First-principles data

DFT (LDA) run on AgAl₄ (I4/m), constrained to the CuAl₄ lattice finished: calculated band gap = 0.00 eV
DFT-HSE06 run on RbLaHf2O6 (Pmc21) finished: calculated band gap = 5.39 eV
HSE06@PBE run on Be2C (Fm-3m), -0.8% biaxial strain in the (001) plane finished: calculated band gap = 1.86 eV
DFT-PBEsol run on Mo₄S₆TeSe, two-dimensional crystal finished: calculated band gap = 1.66 eV
DFT-r2SCAN run on TaNbC (P3m1), P3m1 order with 40% unlike pairs finished: calculated band gap = 0.00 eV
r2SCAN+D4 run on MoOBr₄ (I4) finished: calculated band gap = 0.79 eV
HSE06+D3 run on SrGeOTeS (P212121) finished: calculated band gap = 2.97 eV
DFT-PBE run on BaPtSi₃(100) (I4mm), thickness t = 8.8 Å finished: calculated band gap = 0.00 eV; vs experiment: bulk BaPtSi3 (I4mm): band gap = 0 eV (a metal, no gap)
DFT-HSE06 run on Li₅SbS₄ (Cmc2₁) finished: calculated band gap = 2.00 eV
DFT-HSE06 run on Sr₃Cu₂As₂F₂ (R3̄m) finished: calculated band gap = 0.77 eV
RPBE+D3(BJ) run on wurtzite aluminium nitride (P6₃mc), -1% (0001) biaxial strain finished: calculated band gap = 4.69 eV; vs experiment: unstrained AlN (wurtzite, P63mc): band gap = 6.2 eV (298 K)
DFT-r2SCAN run on AgAl (Pmmn) finished: calculated band gap = 0.00 eV